{"formula": "Mo2NiB2", "sg": "Immm", "xc": "r2SCAN", "plasma frequency ωp [eV]": 3.4, "⟨v_F²⟩^(1/2) [×10⁶ m/s]": 0.37, "Fermi-level density of states g(EF) summed over spin [per eV per atom]": 0.32, "electron-phonon interaction constant λel-ph": 0.25, "transport electron-phonon coupling constant": 0.26, "phonon energy at which the cumulative transport electron-phonon coupling reaches half its total [meV]": 27}
{"formula": "Pd5Se4", "sg": "P21/c", "xc": "PBEsol", "plasma frequency ωp [eV]": 2.8, "⟨v_F²⟩^(1/2) [×10⁶ m/s]": 0.38, "logarithmic average phonon frequency ω_log [meV]": 13, "coupling-weighted RMS phonon energy [meV]": 16, "EPC constant λ × second moment of the phonon energy ⟨ω²⟩ [meV²]": 70, "median phonon energy weighted by α²F(ω)/ω [meV]": 12}
{"formula": "HfAg", "sg": "P4/nmm", "xc": "PBEsol with spin–orbit coupling", "a-axis plasma energy [eV]": 4.7, "plasma frequency ωp along c [eV]": 4.0}
{"formula": "MoAl5", "sg": "P6322", "xc": "r2SCAN", "plasma frequency ωp [eV]": 3.8, "⟨v_F²⟩^(1/2) [×10⁶ m/s]": 0.72, "Fermi-level density of states g(EF) summed over spin [per eV per atom]": 0.16, "electron-phonon interaction constant λel-ph": 0.16, "transport electron-phonon coupling constant": 0.16, "phonon energy at which the cumulative transport electron-phonon coupling reaches half its total [meV]": 29}
{"formula": "AlB2-type MgB2", "sg": "P6/mmm", "xc": "r2SCAN", "plasma frequency ωp [eV]": 7.1, "⟨v_F²⟩^(1/2) [×10⁶ m/s]": 0.92, "Fermi-level density of states g(EF) summed over spin [per eV per atom]": 0.22, "electron-phonon interaction constant λel-ph": 0.67, "transport electron-phonon coupling constant": 0.54, "phonon energy at which the cumulative transport electron-phonon coupling reaches half its total [meV]": 67, "experimental value": "plasma energy 6.3 eV (in the basal plane, 295 K, ellipsometry and reflectivity), electron–phonon coupling constant 0.89 (polycrystal, 87.7% dense, by McMillan's formula, McMillan formula with Tc = 39 K)"}
{"formula": "NiAs-type NiBi", "xc": "r2SCAN", "plasma frequency ωp [eV]": 6.4, "⟨v_F²⟩^(1/2) [×10⁶ m/s]": 0.68, "Fermi-level density of states g(EF) summed over spin [per eV per atom]": 0.66, "electron-phonon interaction constant λel-ph": 0.35, "transport electron-phonon coupling constant": 0.37, "phonon energy at which the cumulative transport electron-phonon coupling reaches half its total [meV]": 12}
{"formula": "ordered W0.75Mo0.25", "sg": "Immm", "xc": "PBEsol with spin–orbit coupling", "a-axis plasma energy [eV]": 7.1, "ωp (E ∥ b) [eV]": 7.1, "plasma frequency ωp along c [eV]": 7.1}
{"formula": "YPd5As", "sg": "P4/mmm", "xc": "r2SCAN", "plasma frequency ωp [eV]": 3.2, "⟨v_F²⟩^(1/2) [×10⁶ m/s]": 0.48, "Fermi-level density of states g(EF) summed over spin [per eV per atom]": 0.29, "electron-phonon interaction constant λel-ph": 0.21, "transport electron-phonon coupling constant": 0.19, "phonon energy at which the cumulative transport electron-phonon coupling reaches half its total [meV]": 14}
{"formula": "Sr2Ca6Ir", "sg": "Fm-3m", "xc": "r2SCAN", "plasma frequency ωp [eV]": 2.5, "⟨v_F²⟩^(1/2) [×10⁶ m/s]": 0.34, "logarithmic average phonon frequency ω_log [meV]": 9.9, "coupling-weighted RMS phonon energy [meV]": 14, "EPC constant λ × second moment of the phonon energy ⟨ω²⟩ [meV²]": 28, "median phonon energy weighted by α²F(ω)/ω [meV]": 8.9}
{"formula": "orthorhombic W2C", "xc": "r2SCAN", "a-axis plasma energy [eV]": 5.5, "ωp (E ∥ b) [eV]": 4.3, "plasma frequency ωp along c [eV]": 5.2}
{"formula": "BaPtSi3", "sg": "I4mm", "xc": "r2SCAN", "a-axis plasma energy [eV]": 5.1, "plasma frequency ωp along c [eV]": 3.8}
{"formula": "hexagonal HfB2", "xc": "PBEsol with spin–orbit coupling", "plasma frequency ωp [eV]": 4.5, "⟨v_F²⟩^(1/2) [×10⁶ m/s]": 0.93, "logarithmic average phonon frequency ω_log [meV]": 40, "coupling-weighted RMS phonon energy [meV]": 57, "EPC constant λ × second moment of the phonon energy ⟨ω²⟩ [meV²]": 410, "median phonon energy weighted by α²F(ω)/ω [meV]": 25}